DFT results

Formula & Space group & Case & Functional & Remark & Result & experiment \\
\hline
C12H20F2GeN2O2 & C2/c & - & r²SCAN+rVV10 & - & energy above the convex hull 137 meV atom⁻¹; cohesive energy of the solid 4.52 eV/atom; volumetric mass density 1.74 g/cm³ & - \\
ordered ZnS$_{0.25}$Se$_{0.25}$Te$_{0.5}$ & I-42m & - & r²SCAN & - & harmonic average of the effective mass of holes over crystal directions 0.269 m_e; highest zone-center phonon frequency of the computed cell 275.4 1/cm & - \\
S$_3$Sc$_4$Se & Cmmm & - & r²SCAN & - & stiffness coefficient c$_{11}$ 171 GPa; stiffness coefficient c$_{12}$ 33.8 GPa; stiffness coefficient c$_{13}$ 96.5 GPa; stiffness coefficient c$_{22}$ 234 GPa; stiffness coefficient c$_{23}$ 34.4 GPa; stiffness coefficient c$_{33}$ 168 GPa & - \\
cubic CeO$_2$ & - & (110)-plane biaxial strain: -1.5% & r²SCAN0+SOC & - & calculated E$_g$^dir 4.695 eV & unstrained CeO2 (fluorite, Fm-3m): smallest direct gap = 3.37 eV (powder, diffuse reflectance) \\
PrMg(100)/Mg$_3$Sb$_2$(0001) & - & - & r²SCAN+rVV10 & - & minimum interfacial distance 2.80 Å; dipole potential step across the interface -0.123 eV & - \\
AsCrSe & P2$_1$3 & - & mBEEF & - & calculated band-gap energy 1.35 eV & - \\
Bi6WO12 & R-3 & temperature: 300 & r²SCAN+rVV10 & - & κ$_L$ along c at 300 K (r2SCAN-BTE) 2.49 W m⁻¹ K⁻¹ & - \\
intermetallic Y$_3$AgAl$_3$ & C2/m & - & r²SCAN & - & stiffness coefficient c$_{44}$ 55.4 GPa; stiffness coefficient c$_{55}$ 37.3 GPa; stiffness coefficient c$_{66}$ 43.7 GPa; stiffness coefficient c$_{15}$ -1.0 GPa; stiffness coefficient c$_{25}$ 0.9 GPa; stiffness coefficient c$_{35}$ 2.7 GPa & - \\
Pb(SH)2 & Pm & - & r²SCAN shifted to the HSE06 gap & - & calculated E$_{onset}$ − E$_g$ 0.18 eV; direct-transition absorption onset at α = 10 × 10⁴ cm⁻¹ 2.87 eV; direct-transition absorption coefficient α(589 nm) 0.00 per μm; theoretical maximum power conversion efficiency of a 0.5 μm thick solar cell from direct absorption 17.1 % & - \\
antifluorite Na$_2$Se & Fm-3m & Cu$_{\mathrm{i}}$ & r²SCAN+rVV10 with HSE06 band edges & further charges may be stable & unpaired-spin count for q = +2 1; unpaired-spin count for q = +1 0.00; unpaired-spin count for q = 0 1 & - \\
Sr3ZnIn & Cmcm & - & r²SCAN & - & worst-axis ρ$_{0λ}$ 36.6 ×10⁻¹⁶ Ω m² & - \\
BaO$_8$P$_2$Pd & C2/m & - & r²SCAN with spin–orbit coupling & The undoped crystal's own electrons and holes change the coefficient by 10 μV/K or more up to 10¹⁸ per cm³ at 900 K, and the second set's often at heavier doping and lower temperature too. Those values hang on the gap, and on giving electrons and holes the same relaxation time. r2SCAN usually makes a gap too narrow. HSE06 gives these bands a gap of 2.62 eV & Seebeck coefficient S of the undoped material at 600 K -312 uV/K; Seebeck coefficient S of the undoped material at 900 K -178 uV/K & - \\